Computed values

| formula | symmetry | system | functional | remark | result | lab value |
|---|---|---|---|---|---|---|
| L12 MnNi3 | Pm-3m | - | hybrid DFT (HSE06) | without LO-TO splitting | highest-frequency Γ mode without LO–TO splitting 290 cm⁻¹ | - |
| thallium praseodymium bismuth sulfide Tl2PrBiS4 | P2/m | - | r2SCAN+rVV10 | - | energy separation ΔE to the next valence band 1.06 eV | - |
| yttrium magnesium vanadium oxide Y4MgV3O12 | P-1 | - | hybrid DFT (HSE06) | - | high-frequency relative permittivity 4.55; refractive index (RI) 2.13; Δn 0.065; normal-incidence reflectance below the band gap 0.131; optical polarizability 28.9 Å³ per formula unit | - |
| hafnium tantalum silicide Hf2TaSi2 | P4/mbm | (100)-oriented surface, 13.6 Å slab | r2SCAN+rVV10 | - | work function φ 4.06 eV | - |
| Sr-Ca-Al compound Sr3Ca2Al9 | R-3m | - | DFT (r2SCAN) | - | rigidity modulus 36.8 GPa; elastic modulus 88.1 GPa; Poisson ratio 0.20; density 2.89 g cm⁻³; incompressibility K 48.7 GPa; elastic anisotropy (universal index) 0.13 | - |
| Cr-Pd-Au compound CrPd8Au2 | C2/m | - | DFT (r2SCAN) | - | resistivity–mean free path product along the worst axis 12.9 ×10⁻¹⁶ Ω m²; transport spin polarization P_t -7 % | - |
| LaOBr | P4/nmm | - | DFT (r2SCAN) | - | Fröhlich α (electrons) 2.95; polaron binding energy E_pol (electron) 121 meV; polaronic electron mass 1.6 m₀; hole–LO-phonon Fröhlich coupling α_h 3.44; E_b (hole polaron) 143 meV | - |
| Be2BPN4 | I-4 | - | hybrid DFT (HSE06) | - | bulk modulus calculated with the HSE06 hybrid functional 281 GPa; shear modulus (HSE06) 243 GPa; Young's modulus calculated with HSE06 566 GPa | - |
| magnesium titanium aluminum carbide MgTi4AlC2 | P-6m2 | - | SOGGA | - | DOS within ~0.2 eV of E_F 0.610 states/eV per atom | - |
| SrMg2 Laves phase | - | - | DFT (r2SCAN) | - | Bader volume averaged over Sr sites 24.8 Å³; Bader volume averaged over Mg sites 34.7 Å³ | - |
| iron boride FeB | Cmcm | boron hopping between interstitial positions, path: the easiest | r2SCAN on a learned potential's paths | - | migration energy ΔE_m 1.28 eV | - |
| MgNH | P6/m | manganese replacing magnesium | hybrid DFT (HSE06) | - | charge-state transition level (2+/+) referenced to the VBM 0.08 eV; charge-state transition level (2+/+) under the CBM 3.43 eV; charge-state transition level (+/0) referenced to the VBM 1.11 eV; charge-state transition level (+/0) under the CBM 2.40 eV | - |
| 4H-AlN | P6_3mc | hole-type charge carriers | r2SCAN + SOC | - | Seebeck coefficient (1e+18 cm⁻³ doping, 300 K) 591 μV/K; Seebeck coefficient (1e+19 cm⁻³ doping, 300 K) 395 μV/K; Seebeck coefficient (1e+20 cm⁻³ doping, 300 K) 214 μV/K; Seebeck coefficient (1e+21 cm⁻³ doping, 300 K) 112 μV/K | - |
| ordered GeSe0.75S0.25 | P-1 | - | DD-RSH-CAM with spin-orbit coupling | - | calculated energy gap 1.39 eV | GeSe0.75S0.25 (alloy, Pnma): band gap 1.27 eV (nanostructure, diffuse reflectance) |
| scandium magnesium nitride Sc3MgN | Pm-3m | - | DFT (r2SCAN) | - | net magnetization 0.00 μB per atom | - |
| Mg-Cu-Au compound MgCuAu3 | C2/c | - | hybrid DFT (HSE06) | - | calculated energy gap 0.00 eV | - |
| sodium beryllium indium fluoride NaBeInF4 | P2_1/m | - | r2SCAN+rVV10 | - | minimum Be–F interatomic distance 1.51 angstrom; minimum Na–F interatomic distance 2.25 angstrom; minimum In–F interatomic distance 2.46 angstrom | - |
| BaPbO3 (001)/Cu2O (110) interface | - | - | r2SCAN+rVV10 | - | ideal work of separation 1.58 J/m²; shortest nearest-neighbour distance across the interface 1.83 angstrom | - |
| Sr-Co-Ru compound Sr8Co3Ru | Pm-3m | fixed Sr8RuIr3 cell | DFT-PBEsol | - | lowest optical phonon frequency at Γ (imaginary shown as negative) -45.24 cm⁻¹ | - |
| AgPdSbSe3 | P2_12_12_1 | - | r2SCAN+rVV10 | - | K/G 3.06; longitudinal wave velocity 2.82 km s⁻¹; transverse speed of sound 1.34 km s⁻¹; average acoustic velocity 1.51 km s⁻¹; T_D 157 K; κ_ph,min 0.37 W m-1 K-1 | - |
| Ca-Y-Fe compound CaY3Fe | Pm-3m | - | DFT (r2SCAN) | - | number of electrons in occupied 4d states per Y atom 2.1; mean energy of the filled yttrium 4d states measured from the Fermi level -1.36 eV; number of electrons in occupied 3d states per Fe atom 7.0; mean energy of the filled iron 3d states measured from the Fermi level -1.69 eV | - |
| beryllium silver tin selenide BeAg2SnSe4 | I-42m | (001)-plane biaxial strain: +1% | hybrid DFT (HSE06) | - | calculated minimum vertical band gap 0.700 eV | - |
| barium calcium iron oxide BaCaFe4O7 | Cc | - | r2SCAN+U | - | mean Ba on-site force constant 77 N/m; mean Ca on-site force constant 128 N/m; mean Fe on-site force constant 251 N/m; mean O on-site force constant 176 N/m | - |
| AgCuHgSiSe4 | I-4 | at 300 K | DFT (r2SCAN) | - | phonon frequency at which cumulative κ_lat reaches 50% of the total 20 cm⁻¹; phonon frequency at which cumulative κ_lat reaches 90% of the total 72 cm⁻¹ | - |